Calculations on ordered SnS1.5Se0.5 (space group Cm) with HSE06@PBE yield a theoretical bandgap energy of 1.78 eV. With r²SCAN, we obtain for Ga2RhSr6 (space group P-62m) a theoretical bandgap energy of 0.00 eV. Calculations on Cs3P2 (space group C2/c) with HSE yield a theoretical bandgap energy of 0.27 eV. With HSE, we obtain for CaZnNp2O8 (space group Cmmm) a theoretical bandgap energy of 3.22 eV. Calculations on L12 Ni3Sn with mBEEF yield a theoretical bandgap energy of 0.00 eV. Experimentally, Ni3Sn (P63/mmc) has a band gap of 0 eV (metallic, no gap). Calculations on Al2AuNi (space group P3m1) with PBEsol+DMFT yield a theoretical bandgap energy of 0.00 eV. With GW (G₀W₀@HSE06), we obtain for ZnInAsS (space group R3m) a theoretical bandgap energy of 1.19 eV. With HSE, we obtain for ordered Ba1.5Ca0.5LaCu3O7 (space group Cmm2) a theoretical bandgap energy of 0.00 eV. Calculations on ordered GeTe0.5Se0.5 (space group P63mc) with HSE yield a theoretical bandgap energy of 0.50 eV. Calculations on AlGaHgSe2Te2 (space group C2) with HSE yield a theoretical bandgap energy of 1.52 eV. With LAK, we obtain for FeRh2Zr3 (space group P4/mmm) a theoretical bandgap energy of 0.00 eV. With DD-RSH-CAM, we obtain for germanium dioxide (space group Ama2) a theoretical bandgap energy of 8.77 eV. When GeO2 (rutile, P42/mnm) is measured, the band gap is 4.68 eV (10 K, optical absorption). Calculations on α-tungsten hexachloride with HSE yield a theoretical bandgap energy of 2.59 eV. Calculations on C14H4Te12 (space group P-1) with SG4 yield a theoretical bandgap energy of 0.19 eV. Calculations on sapphire (alumina) with PBE0 yield a theoretical bandgap energy of 8.91 eV. When it is measured, the band gap is 8.7 eV (α, single crystal). With r2SCAN0, we obtain for Cl4Cu3Li (space group I-42m) a theoretical bandgap energy of 3.92 eV.